r²SCAN+rVV10 gives ZrSnTe<sub>3</sub> (Pnma) an energy above the convex hull of 22 meV per atom, a crystal binding energy relative to isolated atoms of 4.12 eV atom⁻¹, a mass per unit volume of 5.96 g/cm3 and an energy of formation including the spin-orbit interaction of -0.716 eV atom⁻¹.

r²SCAN+rVV10 predicts that Na<sub>2</sub>AgRhBr<sub>6</sub> (R3) has a mean net atomic charge of Na from Bader analysis of 0.87 e, a mean net atomic charge of Ag from Bader analysis of 0.56 e, a mean net atomic charge of Rh from Bader analysis of 0.72 e and a mean net atomic charge of Br from Bader analysis of -0.51 e.

DFT (r2SCAN) gives Ir<sub>2</sub>Si (Pnma) a pressure coefficient of the highest-frequency mode of 1.9 cm-1/GPa, a Gruneisen parameter of the highest phonon mode of 1.57, a minimum mode Grüneisen parameter for frequencies at or above 50 cm-1 of 1.1 and an elastic bulk modulus of 301 GPa.

DFT (r2SCAN) gives the (311) surface of EuY2O4 (Fd-3m) an electron work function of 2.56 eV.

DFT (r2SCAN) predicts that La2CF (R-3m) has an imaginary dielectric function ε<sub>2</sub> (interband only) at 0.5 eV of 3.7, an imaginary dielectric function ε<sub>2</sub> (interband only) at 0.75 eV of 2.2, an imaginary dielectric function ε<sub>2</sub> (interband only) at 1 eV of 9.1, an imaginary dielectric function ε<sub>2</sub> (interband only) at 1.25 eV of 3.9, an imaginary dielectric function ε<sub>2</sub> (interband only) at 1.5 eV of 3.0 and an imaginary dielectric function ε<sub>2</sub> (interband only) at 2 eV of 3.9.

r²SCAN+rVV10 predicts that BaAg<sub>4</sub>Sb<sub>3</sub> (P4/mmm) has a color coordinate L* of 71, a CIELAB a* of -3, a b* of -5 and a C*<sub>ab</sub> of 6.

hybrid DFT (HSE06) gives silver(II) triflate (P-1) a theoretical monolayer band gap of 2.18 eV.

DFT (r2SCAN) predicts that Hf2Ga3Al3 (Pmmm) has a mean net atomic charge of Hf from Bader analysis of 1.03 e, a mean net atomic charge of Ga from Bader analysis of -0.87 e and a mean net atomic charge of Al from Bader analysis of 0.19 e.

hybrid DFT (HSE06) gives Ba3Ca4O7 (Immm) (on the lattice of Ba3Sr4O7) a theoretical E<sub>g</sub>^dir of 3.902 eV.

Experiment gives unstrained RuAl2 (Fddd) a band gap of 0.3 eV (polycrystal, 95% dense, Arrhenius fit of resistivity above 500 K). GW (G0W0 from HSE06) predicts that RuAl2 (Fddd) (-0.75% uniaxial strain along [010]) has a theoretical band gap of 1.10 eV.

r²SCAN+rVV10 gives Fr5KBr6 (C2/m) an energy above the convex hull of 57 meV per atom, a mass per unit volume of 4.78 g/cm3 and an energy of formation including the spin-orbit interaction of -1.933 eV atom⁻¹.

DFT (r2SCAN) gives K<sub>3</sub>PmDy<sub>2</sub>O<sub>6</sub> (C2/m) a minimum dysprosium–oxygen bond distance d<sub>min</sub> of 2.31 Å, a minimum promethium–oxygen bond distance d<sub>min</sub> of 2.38 Å and a minimum potassium–oxygen bond distance d<sub>min</sub> of 2.75 Å.

DFT (r2SCAN) predicts that the (110) surface of CdZnS<sub>2</sub> (I-42d) (outermost layer S, subsurface CdZn) has a mean in-plane tensile surface stress of 0.2 N/m.

DFT (r2SCAN) predicts that TmPdZn (P-62m) has an imaginary dielectric function ε<sub>2</sub> (interband only) at 0.5 eV of 125, an imaginary dielectric function ε<sub>2</sub> (interband only) at 0.75 eV of 78, an imaginary dielectric function ε<sub>2</sub> (interband only) at 1 eV of 35, an imaginary dielectric function ε<sub>2</sub> (interband only) at 1.25 eV of 28, an imaginary dielectric function ε<sub>2</sub> (interband only) at 1.5 eV of 18 and an imaginary dielectric function ε<sub>2</sub> (interband only) at 2 eV of 11.

r²SCAN with HSE06 band edges predicts that an Y-on-La antisite defect in La<sub>3</sub>YO<sub>6</sub> (R-3) has an emission FWHM at 300 K for electron capture in charge state +1 of 0.66 eV.

Ziman's formula (on r²SCAN's electron-phonon coupling, with PBEsol's spin-orbit correction) predicts that Sc<sub>3</sub>HfN<sub>4</sub> (Pm-3m) (spin-orbit: if heavy) has a (1/ρ)(dρ/dT) of the phonon-limited resistivity at 300 K in r2SCAN with any SOC correction of 0.515 % per K.

DFT (r2SCAN) predicts that TaNb4C4 (I4/m) has a reflectivity at 450 nm of 54 %, a reflectivity at 550 nm of 52 %, a reflectivity at 633 nm of 57 % and a reflectivity at 650 nm of 57 %.

r²SCAN+rVV10 gives K<sub>2</sub>Tl<sub>2</sub>SnBr<sub>6</sub> (C2/m) a theoretical band gap of 2.71 eV.

DFT (r2SCAN) predicts that Zr<sub>2</sub>Cr<sub>3</sub>Si<sub>5</sub> (Ima2) has a highest magnetic moment on any atom of 2.69 μB, a net magnetization of 0.00 T, an absolute DOS spin polarization at E<sub>F</sub> of 0.00 % and a FM stabilisation energy against the most favourable competing order of -70 meV per magnetic atom.

r²SCAN with HSE06 band edges gives a C substitutional on N in calcium azide (Fddd) (16g position (0.12, 0.12, 0.5), host decomposition products as atomic reservoirs) (remark: further charges may be stable) a formation energy E<sub>f</sub> of the defect with charge 0 for a Fermi level at the top of the valence band of 1.89 eV and a formation energy E<sub>f</sub> of the defect with charge -1 for a Fermi level at the top of the valence band of 4.27 eV.

DFT (r2SCAN) gives RbNa2PtF8 (P2/m) a cohesive energy E<sub>c</sub> including the spin-orbit interaction of 3.49 eV atom⁻¹.

r²SCAN and r²SCAN+rVV10 gives Ba6PtS5 (C2/m) a high-frequency dielectric constant of 5.00, a lattice contribution to the static dielectric constant of 8.14, an index of refraction of 2.24, a n<sub>max</sub> − n<sub>min</sub> of 0.001, a sub-bandgap reflectance of 0.146 and an electronic polarizability of 53.2 Å³ per formula unit.

DFT (r2SCAN) gives ZrMoZn (R-3m) a Zr 4d contribution to N(E<sub>F</sub>) in states per eV per Zr atom of 0.84, a Mo 4d contribution to N(E<sub>F</sub>) in states per eV per Mo atom of 0.77 and a Zn 3d contribution to N(E<sub>F</sub>) in states per eV per Zn atom of 0.020.

DFT (r2SCAN) predicts that Sc<sub>5</sub>Mg<sub>2</sub>Cu<sub>2</sub>Ag (P4/mbm) has a ρλ along the worst axis of 24.5 ×10⁻¹⁶ Ω m².

DFT (r2SCAN) gives Ti2Pt2GaAl (P-6m2) an average spin moment per Ti atom including induced moments of 0.56 μB.

DFT (r2SCAN) gives Ba<sub>2</sub>Ca<sub>2</sub>Mg (I4/mmm) a mean net atomic charge of Ba from Bader analysis of 0.79 e and a mean net atomic charge of Mg from Bader analysis of -1.18 e.

r²SCAN shifted to the HSE06 gap gives K3Zn(NO3)Cl4 (Pnma) a refractive index along the a axis at 589 nm of 1.61, a refractive index for 589 nm light polarised parallel to the b-axis of 1.62 and an index of refraction for c-polarized light (589 nm) of 1.55.

DFT (r2SCAN) gives Ba<sub>2</sub>OsBiO<sub>6</sub> (R-3) (-1.5% [1-100] uniaxial strain) (remark: not the ground state; doubtful: the cells may differ in a second way, such as a distortion that only some of them made, so their differences needn't come from the stated change) a theoretical band gap of 1.00 eV.

HSE06+SOC gives positive charge carriers (holes) in CsLaZnTe<sub>3</sub> (Cmcm) a (S²σ/τ)_max at T = 300 K of 5.2 ×10¹⁰ W/(m K² s), a (S²σ/τ)_max at T = 600 K of 13 ×10¹⁰ W/(m K² s) and a (S²σ/τ)_max at T = 900 K of 20 ×10¹⁰ W/(m K² s).

DFT (r2SCAN) gives CaSnIrO<sub>6</sub> (P-31c) a Ca c-axis RMS displacement at 298 K of 0.078 Å, a root mean square atomic displacement (Ca, ⊥ c, 298 K) of 0.088 Å, a Sn c-axis RMS displacement at 298 K of 0.089 Å, a root mean square atomic displacement (Sn, ⊥ c, 298 K) of 0.063 Å, an Ir c-axis RMS displacement at 298 K of 0.076 Å and a root mean square atomic displacement (Ir, ⊥ c, 298 K) of 0.058 Å.

DFT (r2SCAN) predicts that KYHg<sub>2</sub>F<sub>8</sub> (Pmmm) has a mean net atomic charge of K from Bader analysis of 0.89 e, a mean net atomic charge of Y from Bader analysis of 2.41 e, a mean net atomic charge of Hg from Bader analysis of 1.37 e and a mean net atomic charge of F from Bader analysis of -0.76 e.

r²SCAN+rVV10 gives amorphous Si95Ba5 oxide (remark: a learned potential made the glass) a Born effective charge averaged over Ba atoms of 2.53 e, a Born effective charge averaged over O atoms of -1.64 e and a Born effective charge averaged over Si atoms of 3.24 e.